Q: What does r2SCAN+rVV10 shifted to the HSE06 gap give for the Ba-Al-Bi compound Ba3AlBi3 (space group Cmce, no. 64)?
A: The computed onset energy in excess of the band gap Eg is 0.28 eV, the optical absorption edge at 10 μm⁻¹ (direct transitions only) is 1.54 eV, the 589 nm absorption coefficient due to k-conserving transitions is 26 per μm and the theoretical maximum power conversion efficiency of a 0.5 μm thick solar cell from direct absorption is 20.6 %.

Q: What does r2SCAN+rVV10 give for Bi2Ge3Te6 (space group R3m, no. 160)?
A: The average volume per atom is 30.5 Å³/atom.
Experiment gives it a volume of 28.37 Å³/atom (diffraction).

Q: What does r2SCAN+rVV10 give for CaSeO4·2H2O (space group C2/c, no. 15)?
A: The 11 component of the elastic stiffness tensor in Voigt notation is 99.7 GPa, the 12 component of the elastic stiffness tensor in Voigt notation is 27.0 GPa, the 13 component of the elastic stiffness tensor in Voigt notation is 19.1 GPa, the 22 component of the elastic stiffness tensor in Voigt notation is 82.5 GPa, the 23 component of the elastic stiffness tensor in Voigt notation is 48.6 GPa and the 33 component of the elastic stiffness tensor in Voigt notation is 67.5 GPa.

Task: estimate the r2SCAN meta-GGA result for the Tb-Pd-Sn compound TbPdSn (space group Pnma, no. 62).
Answer: Im ε_inter at ħω = 3 eV 10 and Im ε_inter at ħω = 5 eV 8.4

Q: What does r2SCAN meta-GGA give for the Ti-Nb-Pd compound Ti2NbPd (space group P4/mmm, no. 123)?
A: The electric field gradient Vzz at Ti is 1.65 ×10²¹ V/m², the ηQ(Ti) is 0.00, the modulus of the titanium nuclear quadrupole coupling e²Qq/h is 9.85 MHz, the highest NQR transition frequency for Ti is 2.11 MHz, the electric field gradient Vzz at Nb is -7.40 ×10²¹ V/m² and the ηQ(Nb) is 0.00.

Q: What does r2SCAN meta-GGA give for ordered Zn0.25Cd0.75S0.25Se0.5Te0.25 (space group Cm, no. 8) (under uniaxial strain of +3% in the [010] direction)?
A: The energy difference ΔE with respect to the unstrained lattice is 3.626 meV per atom and the axial stress under uniaxial loading (tensile positive) is 1.384 GPa.

Q: What does r2SCAN+rVV10 give for the In-Sn-Bi compound InSnBi (space group F-43m, no. 216)?
A: The computed band-gap energy (incl. SOC) is 0.00 eV.

Q: What does HSE06 hybrid DFT give for sodium tantalum oxide (NaTa3O8) (space group Ibam, no. 72)?
A: The computed VBM–CBM gap is 4.27 eV.

Q: What does r2SCAN meta-GGA give for the (101) face of Zr-Rh compound ZrRh (space group Cmcm, no. 63)?
A: The specific surface energy is 1.79 J m-2.

Task: estimate the HSE06 hybrid DFT result for hafnium manganese nitride (Hf2Mn2N) (space group Cmmm, no. 65) (lattice fixed to that of Hf2Ti2N).
Answer: magnetic moment per atom 1.40 μB/atom

Task: estimate the r2SCAN meta-GGA result for PdGeS (space group Pca21, no. 29) (T = 300 K).
Answer: median mean free path (MFP) of heat-conducting phonons 120 nm, median velocity of the phonons responsible for heat conduction 2.7 km s⁻¹ and median relaxation time of heat-carrying phonons 34 ps

Task: estimate the r2SCAN meta-GGA result for barium scandium gallium selenide (Ba2ScGaSe5) (space group Cmc21, no. 36).
Answer: r2SCAN gap without SOC 1.59 eV

Task: estimate the MACE-MPA-0 (machine-learned potential) result for the Nb-Ru-Co compound Nb2Ru3Co (space group R-3m, no. 166).
Answer: elastic stiffness constant C44 46.23 GPa, Poisson's ratio (Voigt–Reuss–Hill average) 0.397, polycrystalline longitudinal elastic wave velocity vl 5.439 km s⁻¹, polycrystalline shear wave velocity 2.245 km s⁻¹ and Debye characteristic temperature from elastic data 308.3 K

Task: estimate the mBEEF result for a 2D sheet of SnB2O3F2 (space group P31m, no. 157) (3-layer) (remark: doubtful).
Answer: electron work function 10.81 eV

Task: estimate the HSE06 hybrid DFT result for a configurationally random alloy of Ag1.25Cu0.75ZnSiS4 (space group Pc, no. 7).
Answer: computed VBM–CBM gap 2.92 eV

Q: What does r2SCAN+rVV10 give for the orthorhombic CoGe2 (111)/orthorhombic Co2Si (001) interface?
A: The work of separation is 3.20 J m-2, the shortest nearest-neighbor distance across the interface is 2.23 Å and the Φ(film) − Φ(substrate) is 0.20 eV.

Task: estimate the r2SCAN meta-GGA result for the La-Pd-Sn compound La3Pd2Sn4 (space group C2/m, no. 12).
Answer: density of states within about 0.2 eV of the Fermi energy 0.503 states/eV per atom

Q: What does r2SCAN meta-GGA give for hexagonal close-packed elemental sodium?
A: The 11 component of the elastic stiffness tensor in Voigt notation is 11.4 GPa, the 12 component of the elastic stiffness tensor in Voigt notation is 7.7 GPa, the 13 component of the elastic stiffness tensor in Voigt notation is 3.7 GPa, the 33 component of the elastic stiffness tensor in Voigt notation is 15.9 GPa and the 44 component of the elastic stiffness tensor in Voigt notation is 2.7 GPa.

Task: estimate the r2SCAN meta-GGA result for the (110) face of scandium copper oxide (Sc3CuO) (space group P4/mbm, no. 127) (top layer Sc, then Sc2O2).
Answer: electron work function 3.05 eV

Q: What does r2SCAN meta-GGA give for yttrium scandium sulfide (Y3Sc5S8) (space group R-3m, no. 166)?
A: The electric field gradient Vzz at Y is -0.29 ×10²¹ V/m² and the ηQ(Y) is 0.78.

Task: estimate the r2SCAN+rVV10 result for Ba3TeS2 (space group Immm, no. 71).
Answer: electric field gradient Vzz at Te 3.55 ×10²¹ V/m², ηQ(Te) 0.56, electric field gradient Vzz at S 1.06 ×10²¹ V/m², ηQ(S) 0.29, modulus of the sulfur nuclear quadrupole coupling e²Qq/h 1.78 MHz and highest NQR transition frequency for S 0.901 MHz

Task: estimate the r2SCAN+rVV10 result for Sc (0001) bonded to C-terminated Ti3AlC (111) (antiperovskite structure).
Answer: work of separation 4.11 J m-2, work of adhesion (capped at twice the metal surface energy) 3.00 J m-2, Young's contact angle 0 degrees and interface distance d_int 1.27 Å

Task: estimate the r2SCAN+U result for La2MgNiO6 (space group R-3) (at 600 K).
Answer: frequency at 50% cumulative lattice thermal conductivity for 100 nm grains 109 cm⁻¹ and frequency at 90% cumulative lattice thermal conductivity for 100 nm grains 426 cm⁻¹

Task: estimate the r2SCAN+rVV10 shifted to the HSE06 gap result for C6H12N2O8S2 (space group P-1, no. 2).
Answer: index of refraction at 18° to the a-axis for a wavelength of 589 nm 1.56, refractive index at 589 nm in a direction 23° from the b axis 1.71 and index of refraction at 589 nm for light polarized 49° from the c-axis 1.72

Task: estimate the r2SCAN meta-GGA result for sodium calcium orthophosphate (space group Cmcm, no. 63).
Answer: E_above_hull 11 meV per atom, E_coh 5.42 eV/atom and mass density 2.99 g/cc
Experiment gives NaCaPO4 (buchwaldite, Pmn21) a density of 3.21 g/cm³ (calculated from X-ray cell).

Q: What does r2SCAN+rVV10 give for InPS4 (space group P-1, no. 2)?
A: The electric field gradient Vzz at In is 8.91 ×10²¹ V/m², the ηQ(In) is 0.15, the modulus of the indium nuclear quadrupole coupling e²Qq/h is 166 MHz, the highest NQR transition frequency for In is 27.7 MHz, the electric field gradient Vzz at P is -2.00 ×10²¹ V/m² and the ηQ(P) is 0.84.

Q: What does DFT (PBEsol) give for PbGeTe4 (space group I422, no. 97) ((001)-plane biaxial strain: +0.5%)?
A: The min. optical phonon freq. at Γ (imag. as negative) is -89.88 cm⁻¹.

Task: estimate the r2SCAN+rVV10 result for the hexagonal TaS2 (0001)/scheelite CaWO4 (101) interface (remark: this method failed a lab check: work of separation).
Answer: work of separation 0.344 J m-2

Q: What does r2SCAN meta-GGA give for TiIrCuGa (space group F-43m)?
A: The ε′(633 nm) is 5.0 and the optical dielectric constant (imaginary part, 633 nm) is 29.

Q: What does r2SCAN meta-GGA give for yttrium magnesium copper silicide (YMgCu2Si2) (space group P-3m1, no. 164)?
A: The shortest Cu–Si bond length is 2.38 Å, the shortest Mg–Cu bond length is 2.70 Å and the shortest Y–Si bond length is 2.98 Å.

Task: estimate the rev-vdW-DF2 result for PtSSe (space group P3m1, no. 156) ((0001)-plane biaxial strain: +1.5%).
Answer: density of states within about 0.4 eV of the Fermi energy 0.249 states/eV per atom, energy difference ΔE with respect to the unstrained lattice 4.821 meV per atom and direction-averaged in-plane stress σip (positive for tension) 2.676 GPa

Q: What does HSE06 hybrid DFT give for Rb2Tl2RhO6 (space group C2/m)?
A: The computed VBM–CBM gap is 0.48 eV.